- Zr<sub>2</sub>Te (C2/m, No. 12): HSE theoretical band gap with spin-orbit coupling 0.00 eV
- SnGe<sub>12</sub>Si (R3m, No. 160), pressure: 6 GPa: r²SCAN change in volume -7.066 %
- VFeCoGa (F-43m), -1.6% biaxial strain in the (001) plane: GGA-PBEsol net magnetic moment 0.24 μB/atom
- cubic palladium diselenide, manganese substitutional on palladium, 1/8 substitution: WC (remark: doubtful: it includes the strain energy of another functional's geometry) substitution energy -0.45 eV
- IrTiSr (P4/nmm, No. 129): r²SCAN quadrupole coupling size (Ti) 16.4 MHz, highest NQR line (Ti) 3.52 MHz
- AuNb<sub>3</sub> (Pm-3n, No. 223): HSE volume 17.6 Å³/atom; vs measured: volume 17.66 Å³/atom (diffraction)
- RuSrP (P4/nmm, No. 129), (001) biaxial strain, ε = -0.8%: GGA-PBEsol lowest optical phonon at the zone centre (negative if imaginary) 85.60 cm⁻¹
- Hf<sub>3</sub>GeB (Cmcm, No. 63): r²SCAN field gradient Vzz (Ge) 2.15 ×10²¹ V/m², field gradient's asymmetry (Ge) 0.30, quadrupole coupling size (Ge) 10.2 MHz, highest NQR line (Ge) 1.69 MHz, field gradient Vzz (B) 0.43 ×10²¹ V/m², field gradient's asymmetry (B) 0.19
- MgSnP2 (I-42d), P vacancy, in the growth that favours it most: r2SCAN with HSE06 band edges formation energy with Fermi level at valence band top (charge +3) 1.18 eV, formation energy with Fermi level at valence band top (charge +2) 1.19 eV, formation energy with Fermi level at valence band top (charge +1) 1.05 eV, formation energy with Fermi level at valence band top (charge 0) 1.90 eV, formation energy with Fermi level at valence band top (charge -1) 3.12 eV
- MnNiCa<sub>2</sub>O<sub>6</sub> (P312, No. 149): HSE theoretical band gap 3.11 eV
- Co<sub>3</sub>NiO<sub>8</sub> (R-3m, No. 166): HSE sizes of the largest moments within atomic spheres (Co) 1.04 μB
- AmZr2F11 (Ibam): r²SCAN sizes of spin moments (with spin-orbit coupling, Am) 5.32 μB, net spin moment (with spin-orbit coupling) 5.85 μB per formula unit
- Bi<sub>2</sub>Cd (P-3m1, No. 164): GGA-PBEsol volume 30.0 Å³/atom
- GeSb<sub>2</sub>Te<sub>4</sub> (0001)/RbSmS<sub>2</sub> (10-11), fit 2: r2SCAN+rVV10 with HSE06 band edges (remark: 4f levels left out) valence offset (film less substrate) 1.18 eV, conduction offset (film less substrate) -1.68 eV
- TaAg<sub>2</sub>SbO<sub>6</sub> (Fm-3m, No. 225): r²SCAN mean electron effective mass 0.34 m_e
- RhLuF<sub>6</sub> (Fm-3m, No. 225): r²SCAN mean electron effective mass 1.60 m_e
- SrBiO3 (P21/c): HSE06 + SOC undoped conductivity over relaxation time (best conducting, 600 K) 0.00039 ×10¹⁸ per Ω m s, undoped conductivity over relaxation time (best conducting, 900 K) 0.020 ×10¹⁸ per Ω m s, undoped conductivity over relaxation time (second, 600 K) 0.00035 ×10¹⁸ per Ω m s, undoped conductivity over relaxation time (second, 900 K) 0.019 ×10¹⁸ per Ω m s, undoped conductivity over relaxation time (third, 600 K) 0.00021 ×10¹⁸ per Ω m s, undoped conductivity over relaxation time (third, 900 K) 0.012 ×10¹⁸ per Ω m s
- ZrSc<sub>2</sub>O (Cmmm, No. 65): r²SCAN resistivity times mean free path along worst axis 40.8 ×10⁻¹⁶ Ω m²
- Sn<sub>3</sub>Sb<sub>2</sub>As (I4/mmm, No. 139): r2SCAN+rVV10 states at Fermi level with spin-orbit coupling 0.36 per eV per atom
- Bi<sub>2</sub>PbAg<sub>2</sub>Ba<sub>4</sub>Po<sub>2</sub>Te<sub>4</sub> (R-3m, No. 166): r2SCAN+rVV10 shear modulus 14 GPa, Young's modulus 38 GPa
- RhNiCoTa (Pmmm, No. 47): r2SCAN + SOC orbital moments (spins along a, Co) 0.036 μB, orbital moments (spins along a, Rh) 0.005 μB, orbital moments (spins along c, Co) 0.055 μB
- Fe2P-type Pd<sub>2</sub>Ge: r²SCAN density of states within about 0.2 eV of the Fermi level 0.237 states/eV per atom
- GaNiCoNb (F-43m, No. 216): r²SCAN unscreened plasma energy of free electrons 1.54 eV, lowest plasmon 16.31 eV, sunlight absorbed by an opaque piece 46 %, daylight through a 10 nm film 23 %, mean interband ε2 from 800 to 2500 nm 41
- In<sub>5</sub>GaAs<sub>3</sub>Sb<sub>3</sub> (Pmm2, No. 25), uniaxial [100] strain of +3.6%, laterally clamped: GGA-PBEsol energy relative to the unstrained cell 9.963 meV/atom, uniaxial stress, positive in tension 2.806 GPa